Calculated properties

La4PdAu [P4/mcc] by r²SCAN → bulk modulus 49 GPa
Si1 Y3 [#62] by r²SCAN → bulk modulus 58 GPa
Cd4AsPI2 [Pc] by r2SCAN+rVV10 → bulk modulus 33 GPa
Pd1 Sc1 Sn1 [#190] by r²SCAN → bulk modulus 114 GPa
Br4 C4 S3 [#2], lattice fixed to that of C4Cl4S3 by r2SCAN+D3(BJ) → bulk modulus 22 GPa
Al4 Cu1 Ni1 Sr2 [#38] by r²SCAN → bulk modulus 56 GPa
Be1 Ge1 Li2 Se4 [#82] by r²SCAN → bulk modulus 42 GPa
Ba1 Cr10 S16 [#2] by r²SCAN → bulk modulus 61 GPa
Ta2Nb3Fe [Cmmm] by r²SCAN → bulk modulus 176 GPa
Bi2 La5 Sn2 [#64] by r²SCAN → bulk modulus 48 GPa
Ga1 Hf5 N40 Zn18 Zr15 [#1] by r²SCAN → bulk modulus 186 GPa
Ta7Al6 [R-3m] by r²SCAN → bulk modulus 177 GPa
Nb4ZnAlN2 [P-6m2] by PET-OMat-S (machine-learned potential) (remark: doubtful: it relaxed to a cell whose proportions differ from the given one's by over 8%) → bulk modulus 159 GPa
At3 La1 [#63] by PET-MAD-S 1.6+D3(BJ) (machine-learned potential) → bulk modulus 25 GPa
Ca2 O1 Sc6 [#225] by MACE-MPA-0 (machine-learned potential) → bulk modulus 47 GPa
Bi2 Nb1 Ti3 V2 [#107] by GGA-PBEsol → bulk modulus 133 GPa
Mg2 Ni1 Si2 [#12] by r²SCAN → bulk modulus 96 GPa
Fe1 Ir1 Ru1 Ti1 [#216] by r²SCAN → bulk modulus 242 GPa
Ca1 O4 Ti2 [#59] by r2SCAN+U → bulk modulus 125 GPa
LaIrGe2Si [I4mm] by r²SCAN → bulk modulus 116 GPa
Co1 Cr1 Ti2 [#123] by r²SCAN → bulk modulus 144 GPa
In1 Ir1 S1 [#31] by MACE-MPA-0 (machine-learned potential) (remark: doubtful: it relaxed to a cell whose proportions differ from the given one's by over 8%) → bulk modulus 105 GPa
HfTa2C3 [Immm] by r²SCAN → bulk modulus 309 GPa
Co1 Si1 V2 [#40] by r²SCAN → bulk modulus 211 GPa
rocksalt scandium nitride [#225] by r²SCAN → bulk modulus 213 GPa; vs observed: bulk modulus = 221 GPa (powder, synchrotron XRD in a diamond anvil cell to 53.9 GPa)
Al1 Ga6 N7 [#160] by GGA-PBEsol → bulk modulus 190 GPa
Ba1 O6 Pu1 Y1 [#163] by r²SCAN → bulk modulus 73 GPa
B1 Pt2 Y1 [#180] by r²SCAN → bulk modulus 171 GPa
Sc2 Sn1 Te4 [#12] by r2SCAN+rVV10 → bulk modulus 39 GPa
O8 P2 Sn1 Sr1 Zn1 [#2] by r²SCAN → bulk modulus 43 GPa
vanadium oxydifluoride (VOF2) [#9] by r2SCAN+U → bulk modulus 34 GPa
S6 Sn2 Ti1 [#162] by LDA → bulk modulus 44 GPa